Computed values

Task: estimate the DFT-r2SCAN result for MoCd8Zn7Si16P32 [I-4].
Answer: net magnetic moment μ 0.00 μ_B/atom

Task: estimate the r2SCAN+rVV10 result for TiAlAs2 [P3m1] (remark: the magnetic order is undecided).
Answer: net magnetic moment μ 0.00 μ_B/atom

Task: estimate the DFT-r2SCAN result for Hf4Pd [I4/mmm].
Answer: net magnetic moment μ 0.00 μ_B/atom

Task: estimate the r2SCAN+U result for Rb7Mn2I11 [C2/c] (remark: the magnetic order is undecided).
Answer: net magnetic moment μ 0.00 μ_B/atom

Task: estimate the DFT-r2SCAN result for Pt2MnAl [P4/mmm].
Answer: net magnetic moment μ 0.00 μ_B/atom

Q: What does MS2 give for YMgCu4 [F-43m]?
A: The net magnetic moment μ is 0.00 μ_B/atom.

Q: What does DFT-r2SCAN give for barium zinc oxide [P3_121]?
A: The net magnetic moment μ is 0.00 μ_B/atom.

Q: What does DFT-r2SCAN give for Li2MgMo6Se8 [P1]?
A: The net magnetic moment μ is 0.00 μ_B/atom.

Q: What does DFT-r2SCAN give for Fe2Pt3Mn [C2/m] (remark: not the ground state)?
A: The net magnetic moment μ is 1.93 μ_B/atom.

Task: estimate the DFT-r2SCAN result for LaYMg2 [P4/mmm].
Answer: net magnetic moment μ 0.01 μ_B/atom

Q: What does DFT-r2SCAN give for Ca5TeS4 [R-3m]?
A: The net magnetic moment μ is 0.00 μ_B/atom.

Q: What does r2SCAN+U give for K3Cu2ZnF9 [C2]?
A: The net magnetic moment μ is 0.00 μ_B/atom.

Task: estimate the r2SCAN+U result for Al4Mo6O15 [P1].
Answer: net magnetic moment μ 0.00 μ_B/atom

Measurements on Mn2CoSn (F-43m) find a saturation moment per atom of 0.745 μB (polycrystal, 5 K, SQUID).
Task: estimate the LAK result for Mn2CoSn [F-43m].
Answer: net magnetic moment μ 2.25 μ_B/atom

Q: What does DFT-r2SCAN give for Al2Si2O7 [P-1]?
A: The net magnetic moment μ is 0.00 μ_B/atom.

Task: estimate the DFT-r2SCAN result for Ce2InS5 [Pbam].
Answer: net magnetic moment μ 0.00 μ_B/atom

Task: estimate the r2SCAN+U result for Li2Fe2SiO6 [C222].
Answer: net magnetic moment μ 0.00 μ_B/atom

Q: What does r2SCAN+U give for Gd2CuTiO6 [P21/m]?
A: The net magnetic moment μ is 0.00 μ_B/atom.

Task: estimate the vdW-DF-cx result for ThPa2Te3 [Cmcm] (remark: the magnetic order is undecided).
Answer: net magnetic moment μ 0.24 μ_B/atom

Task: estimate the r2SCAN+rVV10 result for Cu2HgSnTe2S2 [C2].
Answer: net magnetic moment μ 0.00 μ_B/atom

Task: estimate the DFT-r2SCAN result for La6AgSb5 [Cmcm].
Answer: net magnetic moment μ 0.00 μ_B/atom

Task: estimate the DFT-r2SCAN result for Ag3BS3 [R3c].
Answer: net magnetic moment μ 0.00 μ_B/atom

Q: What does DFT-r2SCAN give for NaFeUN3 [P2_1/m]?
A: The net magnetic moment μ is 0.00 μ_B/atom.

Task: estimate the r2SCAN+rVV10 result for Zn3O2(CO3) [Pmn2_1].
Answer: net magnetic moment μ 0.00 μ_B/atom